DFT results

| Crystal | Symmetry | Case | Functional | Remark | Result | measured |
|---|---|---|---|---|---|---|
| tetragonal Be4 Cd1 Te5 | I-4m2 | electron carriers | HSE06 with spin–orbit coupling | - | peak relaxation-time-normalized power factor at 300 K 11 ×10¹⁰ W/(m K² s); peak relaxation-time-normalized power factor at 600 K 31 ×10¹⁰ W/(m K² s); peak relaxation-time-normalized power factor at 900 K 52 ×10¹⁰ W/(m K² s) | - |
| C | Fd-3m | interstitial Li | HSE06 | further charges may be stable | luminescence band width at 300 K for capture of a hole by the defect with charge 0 0.81 eV | - |
| orthorhombic H4 Si1 Te1 | Amm2 | - | r2SCAN+rVV10 | - | energy above the ground-state hull 31 meV/atom; cohesive energy (E<sub>coh</sub>) 2.78 eV per atom; crystallographic density D<sub>x</sub> 2.41 g/cc; E<sub>form</sub> (SOC) 0.004 eV per atom | - |
| BaIrZn2Ge | P4/mmm | - | r2SCAN | - | Ba 5p orbital occupancy per atom 6.0; Ba 5p-band center vs. E<sub>F</sub> (occupied states) -14.22 eV; Ir 5d orbital occupancy per atom 8.4; Ir 5d-band center vs. E<sub>F</sub> (occupied states) -3.58 eV; Zn 3d orbital occupancy per atom 10; Zn 3d-band center vs. E<sub>F</sub> (occupied states) -7.57 eV | - |
| monoclinic Au3 Sn2 Sr1 | C2/m | - | r2SCAN | - | σ<sub>abs</sub>/V for a small spherical nanoparticle in water at λ = 400–700 nm 15 μm²/μm³; σ<sub>abs</sub>/V for a small spherical nanoparticle in water at λ = 700–1350 nm 4.2 μm²/μm³ | - |
| tetragonal ZnSe (zinc(II) selenide) | P4<sub>2</sub>/mnm | - | rSCAN | - | average volume per atom 23.9 Å3/atom | ZnSe (F-43m): volume = 22.55 Å³/atom (diffraction) |
| monoclinic Co1 Ir3 | C2/m | (0 0 1) surface plane, terminated by Ir over Ir and Ir | r2SCAN | - | work function φ 5.14 eV | - |
| melt-quenched amorphous Ga<sub>22</sub>S<sub>30</sub>Se<sub>27</sub>Te<sub>21</sub> | - | - | r2SCAN+rVV10 | a learned potential made the glass; its conductivities tend to be high | κ<sub>min</sub> (Cahill-Pohl, 300 K) 0.32 W/(m·K); Cahill-Pohl minimum thermal conductivity at high temperature 0.33 W/(m·K); longitudinal elastic wave speed 2.60 km/s; shear sound velocity 1.44 km/s | - |
| trigonal Cl6 Cs1 Np1 V1 | P312 | - | r2SCAN+U | - | magnetization M 0.78 μ_B/atom | - |
| Cu<sub>3</sub>Al(001) (Pmmn) on top of GaP(110) (F-43m) | - | - | r2SCAN+rVV10 with HSE06 band edges | this method failed a lab check: a barrier's change between two metals on one substrate | Schottky barrier to the conduction band 1.24 eV; Schottky barrier to the valence band 0.97 eV | - |
| tetragonal Ca2 Cu4 Ge3 Zn1 | P-4m2 | C<sub>i</sub><sup>0</sup>, relative to the pure elements, supercell of 30 atoms | r2SCAN+rVV10 | - | defect formation enthalpy ΔH<sub>f</sub> 3.05 eV | - |
| MoPt2-type VPt2 | Immm | - | r2SCAN | - | E<sub>form</sub> -0.60 eV per atom | formation enthalpy = -111.6 kJ/mol (direct synthesis calorimetry at 1473 K) |